Nb3V2Si3 (P6_3/mcm) | DFT (r2SCAN) | Nb 4d PDOS at EF (states/eV/Nb atom): 1.22 | V 3d PDOS at EF (states/eV/V atom): 0.61 | Si 3p PDOS at EF (states/eV/Si atom): 0.087
TiPdSi (Pnma), (001) slab, Pd termination above Si | DFT (r2SCAN) | directionally averaged tensile surface stress: 2.2 N/m
La2Cu2Ga3 (Cmcm) | DFT (r2SCAN) | La 5d PDOS at EF (states/eV/La atom): 0.95 | La 4f PDOS at EF (states/eV/La atom): 0.10 | Cu 3d PDOS at EF (states/eV/Cu atom): 0.21 | Ga 4s PDOS at EF (states/eV/Ga atom): 0.026 | Ga 4p PDOS at EF (states/eV/Ga atom): 0.84
ZrGe2O6 (P-31m) | DFT (PBEsol) | elastic stiffness coefficient c33: 307.5 GPa | elastic stiffness coefficient c44: 144.3 GPa | Poisson's ratio from the Hill-averaged bulk and shear moduli: 0.277 | longitudinal wave velocity of the polycrystalline aggregate: 8.076 km/s | transverse elastic wave velocity in the polycrystal: 4.487 km/s | Debye temperature from elastic wave velocities: 679.8 K
La6MnGe2S14 (P3) | DFT (r2SCAN) | slope of Eg versus pressure: -21.6 meV/GPa | theoretical band-gap deformation potential dE_g/d ln V: 1.38 eV | theoretical derivative of the smallest direct gap with respect to ln V: 1.09 eV | d ln M/d ln V: 0.02 | bulk modulus of elasticity: 64.1 GPa
Tl2ZrS3 (P21/m) | HSE06 + spin-orbit coupling | Seebeck coefficient at zero doping and 900 K with 1/τ(E) ∝ DOS(E): 617 μV K⁻¹
Ba2UNpO6 (P-1) | r²SCAN+U | magnetization: 0.34 T
HfZrSb (Pnma) | DFT (r2SCAN) | mass density: 9.72 g/cm³ | decomposition energy (negative if stable): 3 meV per atom | E_coh per atom: 5.51 eV atom⁻¹ | density of states at the Fermi energy: 0.75 per eV per atom
B2 MgAu (Pm-3m) | DFT (r2SCAN) | K0: 93 GPa
BaSrMgAsP (Cmc2_1) | HSE06 + spin-orbit coupling | intrinsic a-axis thermopower at 900 K: -648 μV K⁻¹ | undoped thermopower at 900 K with ∇T along b: -222 μV K⁻¹ | thermoelectric power of the undoped crystal parallel to the c axis at 900 K: 110 μV K⁻¹
Sc2BC2 (I4/mmm), (110) surface, ending in Sc2BC2 over Sc2BC2 | DFT (r2SCAN) | workfunction: 3.22 eV
MgMo2O2(PO4)2 (P1) | r²SCAN+U and HSE06 | electronic contribution to the dielectric constant: 4.89 | lattice contribution to the static dielectric constant: 5.81 | index of refraction: 2.21 | birefringence: 1.099 | sub-bandgap reflectance: 0.142 | electronic contribution to the polarizability: 25.3 Å³ per formula unit
Sr2AgSi2 (C2/m) | DFT (r2SCAN) | N(EF): 0.47 per eV per atom
vanadium sesquisulfide (P2_1/m) | DFT (r2SCAN) | mean net atomic charge of V from Bader analysis: 1.49 e | mean net atomic charge of S from Bader analysis: -0.99 e
CdIn2GeP4 (Pmn21) | hybrid DFT (HSE06) | magnetic moment per atom: 0.00 Bohr magnetons per atom
6H-cadmium(II) iodide (P-3m1) | r²SCAN+rVV10 | in-plane electron effective mass m*ab: 0.45 m_e | effective mass of electrons along the crystallographic c axis: 1.5 m_e
K3Cd2SbO6 (C2/m), antisite Sb on the Cd sublattice | r²SCAN with HSE06 band edges (remark: further charges may be stable) | E_ZPL (hole capture, initial charge +1): 1.88 eV | lattice reorganization energy λ (h⁺ capture, initial q = +1): 1.02 eV | avg. phonon energy (h⁺ capture at q = +1): 50 meV | lower bound on the Huang–Rhys factor S for hole capture in charge state +1: 20.3 | crossing-point barrier for nonradiative multiphonon hole capture by the center in charge state +1: 0.18 eV | peak emission energy Eem for hole capture at charge +1 (if radiative): 0.86 eV
strontium zinc tungstate (P2_1/c), temp. 300 K | DFT (r2SCAN) | grain-interior phonon thermal conductivity parallel to a at 100 nm grain size: 2.3 W m-1 K-1 | lattice contribution to the thermal conductivity along b within one grain of size 100 nm: 2.3 W m-1 K-1 | grain-interior phonon thermal conductivity parallel to c at 100 nm grain size: 2.3 W m-1 K-1
Ni5PdO8 (Pmmm) | DFT (r2SCAN) | magnetic moment per atom: 0.00 Bohr magnetons per atom
K3Ba2PaSe6 (C2/m) | r²SCAN+rVV10 | theoretical minimum vertical gap between the valence and conduction bands: 1.89 eV | theoretical band-gap energy (incl. SOC): 1.75 eV
Ba3Au3P2 (Cmcm) | r²SCAN+rVV10 | mean Ba Bader volume: 26.9 Å3 | mean Au Bader volume: 30.6 Å3 | mean P Bader volume: 27.4 Å3
AlAu (P-6m2), 1 + 1 superlattice | DFT (PBEsol) | V/N: 16.9 Å³/atom
α-AgGaO2 (R-3m), -1% biaxial strain in the (0001) plane | hybrid DFT (HSE06) | theoretical electronic band gap: 2.04 eV; vs measured: unstrained AgGaO2 (3-layer polytype, R-3m): band gap = 2.5 eV (powder, diffuse reflectance)
SrAu2Ga2 (P4/nmm) | DFT (r2SCAN) | λep: 0.66 | share of the total EPC constant due to the three lowest-frequency phonon branches: 39 % | superconducting transition temperature: 1.5 K | superconducting Tc from anisotropic theory: 1.5 K | Tc (McMillan): 1.7 K | Tc^AD: 1.8 K
CoPd3Ni3 (R3m) | DFT (r2SCAN) | V/N: 12.7 Å³/atom
Rb2KPuF6 (C2/m) | r²SCAN shifted to the HSE06 gap | refractive index extrapolated to infinite wavelength: 1.44 | electronic contribution to the dielectric constant: 2.08 | refractive index at 589 nm: 1.45 | optical birefringence (λ → ∞): 0.011 | birefringence (λ = 589 nm): 0.011 | reciprocal dispersive power: 71
CuIn4 (P4/mmm) | DFT (r2SCAN) | shear modulus μ: 18.1 GPa | elastic modulus (E): 48.7 GPa | Poisson's ratio: 0.35 | mass density: 7.28 g/cm³ | bulk modulus of elasticity: 53.8 GPa | Ranganathan–Ostoja-Starzewski anisotropy index: 3.2
K4ICl7 (P1) | DFT (PBEsol) | total (electronic + ionic) dielectric constant: 13.1
LiCaP (P6_3/mmc) | DFT (r2SCAN) | electron effective mass: 0.52 m_e
Ac2MnSbS6 (P2_1/c), 121Sb Mössbauer spectrum | DFT (r2SCAN) | isomer shift (IS) at the Sb site relative to InSb: -5.31 mm/s | signed quadrupole coupling constant (QCC) of Sb: -2.57 mm/s | principal component of the electric field gradient at the antimony site: 5.87 ×10²¹ V/m² | ηQ(Sb): 0.42
YBiO2Se (Cmcm) | revTPSS | electron effective mass: 0.55 m_e
Sc4GeSbSe2 (P2/m) | DFT (r2SCAN) | shear modulus μ: 50.3 GPa | elastic modulus (E): 124 GPa | Poisson's ratio: 0.24 | mass density: 5.03 g/cm³ | bulk modulus of elasticity: 78.1 GPa | Ranganathan–Ostoja-Starzewski anisotropy index: 0.39